Simulation summary

* Li3AgNp2S6 (C2/m): r2SCAN meta-GGA absolute local spin moment on Np including SOC 2.70 μB
* CuHgMnSnSe4 (I-4): r2SCAN+rVV10 nearest-neighbour bond length d(Cu–Se) 2.40 Å, nearest-neighbour bond length d(Mn–Se) 2.51 Å, nearest-neighbour bond length d(Hg–Se) 2.68 Å, nearest-neighbour bond length d(Sn–Se) 2.72 Å
* Hf4ZrZn (P4/mmm): r2SCAN meta-GGA Hf 5d partial density of states at the Fermi level per eV per Hf atom 0.92, Zr 4d partial density of states at the Fermi level per eV per Zr atom 1.65, Zn 3d partial density of states at the Fermi level per eV per Zn atom 0.015
* Pd4Ag5 (I4/mmm), (001)-oriented surface, film 6.0 angstroms in thickness: HSE06 hybrid DFT theoretical bandgap energy 0.0 eV
* BiTe (bismuth monotelluride) (P63/mmc): PET-MAD-S 1.6 (machine-learned potential) energy relative to the rock-salt phase 178.4 meV per atom
* C12H8Br2N4Ni (Fdd2): r2SCAN+rVV10 nickel 3d occupation number per atom 8.4, occupied Ni 3d band center relative to the valence band maximum -1.93 eV, carbon 2p occupation number per atom 2.6, occupied C 2p band center relative to the valence band maximum -5.75 eV, nitrogen 2p occupation number per atom 3.4, occupied N 2p band center relative to the valence band maximum -4.37 eV
* MgZrPt2Sb2 (I-42d), hole carriers: HSE06+SOC thermoelectric power at room temperature and a carrier density of 1e+18 cm⁻³ 314 uV/K, thermoelectric power at room temperature and a carrier density of 1e+19 cm⁻³ 152 uV/K, thermoelectric power at room temperature and a carrier density of 1e+20 cm⁻³ 75 uV/K
* BaSrSn4 (P2/m): r2SCAN meta-GGA N(EF) with SOC 0.06 per eV per atom
* gamma-antimony sesquioxide: r2SCAN meta-GGA V/N 17 Å3/atom; vs observed: Sb2O3 (Fd-3m): volume 17.34 Å³/atom (diffraction)
* Ta2Mo13 (P-1): r2SCAN meta-GGA Ta 5d partial density of states at the Fermi level per eV per Ta atom 0.34, Mo 4d partial density of states at the Fermi level per eV per Mo atom 0.40
* bixbyite yttrium sesquioxide, N dopant on an O site neighboring a Hf dopant on an Y site: r2SCAN meta-GGA (remark: Hf_Y–N_O(+5) may not be converged) binding energy of the complex for Hf_Y^+ + N_O^4+ -> (Hf_Y-N_O)^5+ (> 0 is attractive) -0.91 eV
* Gd2Cu2O2TeS (P4mm): r2SCAN meta-GGA nearest-neighbour bond length d(Gd–O) 2.27 Å, nearest-neighbour bond length d(Cu–S) 2.36 Å, nearest-neighbour bond length d(Cu–Te) 2.69 Å
* TiCoRuAl (F-43m), n-type carriers: r2SCAN+SOC (remark: The undoped crystal's own electrons and holes change the coefficient by 10 μV/K or more up to 10¹⁹ per cm³ at 300 K, up to 10²⁰ at 600 K and up to 10²¹ at 900 K, and the second set's often at heavier doping and lower temperature too. Those values, of which some even have their sign reversed, hang on the gap, and on giving electrons and holes the same relaxation time. HSE06 gives these bands a gap of 0.80 eV) maximum power factor divided by relaxation time at room temperature 43 ×10¹⁰ W/(m K² s), maximum power factor divided by relaxation time at 600 K 80 ×10¹⁰ W/(m K² s), maximum power factor divided by relaxation time at 900 K 100 ×10¹⁰ W/(m K² s)
* C8H6BrNS2 (P21): r2SCAN+rVV10 shear modulus μ 4.9 GPa, Young's modulus E 12.9 GPa, Poisson's coefficient ν 0.33, crystal density 1.98 g cm⁻³, inverse volume compressibility 12.2 GPa, universal anisotropy index (5G_V/GR + KV/KR − 6) 3.6
* HgGaSbTe (R3m): r2SCAN+SOC (remark: The undoped crystal's own electrons and holes change the coefficient by 10 μV/K or more up to 10¹⁸ per cm³ at 300 K, up to 10¹⁹ at 600 K and up to 10²⁰ at 900 K, and the second set's often at heavier doping and lower temperature too. Those values, of which some even have their sign reversed, hang on the gap, and on giving electrons and holes the same relaxation time. r2SCAN can close a real gap. HSE06 gives these bands a gap of 0.01 eV) intrinsic Saa(300 K) -58 uV/K, intrinsic Saa(600 K) -80 uV/K, intrinsic Saa(900 K) -108 uV/K, thermoelectric power of the undoped crystal parallel to the c axis at room temperature -1 uV/K, thermoelectric power of the undoped crystal parallel to the c axis at 600 K -8 uV/K, thermoelectric power of the undoped crystal parallel to the c axis at 900 K -46 uV/K
* Pd4AlSb (Pnma): r2SCAN meta-GGA density of electronic states at εF 0.20 per eV per atom
* SrNb2O4 (Pbcm), C dopant on an O site, Wyckoff site 8e at 0.01, 0.14, 0.5, growth conditions giving the lowest defect formation energy: r2SCAN with HSE06 band edges formation energy ΔEf with the Fermi level at the center of the bandgap 2.43 eV
* CoNi3Be5 (Cmmm): r2SCAN meta-GGA V/N 9 Å3/atom
* BaPd2Si (Pnma): r2SCAN meta-GGA reflectance trough wavelength 450 nm, reflectance at the dip minimum 38 %
* PdIn (Pm-3m), +2% (111) biaxial strain: PET-MAD-S 1.6 (machine-learned potential) lowest ω_opt(Γ) (< 0 if imaginary) 112.7 cm⁻¹
* ScMgIrSn (F-43m): r2SCAN meta-GGA bulk-to-shear modulus ratio 3.05, longitudinal speed of sound 4.54 km s⁻¹, sound velocity vT (shear mode) 2.17 km s⁻¹, mean sound velocity vm 2.44 km s⁻¹, ΘD 279 K, theoretical minimum κL 0.73 W/(m K)
* MgCoRuGe (F-43m): r2SCAN meta-GGA nearest-neighbour bond length d(Co–Ge) 2.57 Å, nearest-neighbour bond length d(Mg–Co) 2.57 Å, nearest-neighbour bond length d(Mg–Ru) 2.57 Å
* CsNpTe2 (R-3m): r2SCAN+rVV10 shifted to the HSE06 gap theoretical absorption onset energy minus bandgap 0.41 eV, energy at which direct absorption first reaches 10 per micrometre 2.05 eV, ideal solar cell efficiency for a 0.5 μm thick absorber with direct absorption only 20.4 %
* ordered Ta1.5Nb0.5O5 (Cm), under 4 GPa: r2SCAN meta-GGA (remark: doubtful) hole effective mass mh* harmonically averaged over directions 2.082 m_e
* Co56Fe22Nb17B5 metallic glass: r2SCAN meta-GGA (remark: a learned potential made the glass; this method failed its lab check) vibrational thermal conductivity κ_vib (300 K) 0.88 W/(m K)
* CdHg2SnTe4 (I-4): MACE-MPA-0 (machine-learned potential) lowest ω_opt(Γ) (< 0 if imaginary) 15.37 cm⁻¹
* Mg2V3O8 (C2/m): GAM total magnetic moment per atom 0.1 μB per atom
* BaZn3Al2 (Cmcm): r2SCAN meta-GGA shear modulus μ 28 GPa, Young's modulus E 71 GPa
* CuTiF6 (P-1): r2SCAN+U mean Bader basin volume V_Bader of Cu 8.6 Å3, mean Bader basin volume V_Bader of Ti 6.5 Å3, mean Bader basin volume V_Bader of F 14.3 Å3
* Hg2Y3 (P4/mmm), under 6 GPa: DFT (PBEsol) mean density of states in a window of roughly ±0.2 eV centred on EF 1.251 states/eV per atom
* Sr3NiNb2O9 (strontium nickel niobate) (P-3m1): r2SCAN+U bulk elastic modulus 159 GPa
* Sr3Fe2RhO9 (P-3m1): HSE06 hybrid DFT highest Fe on-site moment magnitude within atom-centered spheres 3.85 μB, highest Rh on-site moment magnitude within atom-centered spheres 1.41 μB, highest O on-site moment magnitude within atom-centered spheres 0.24 μB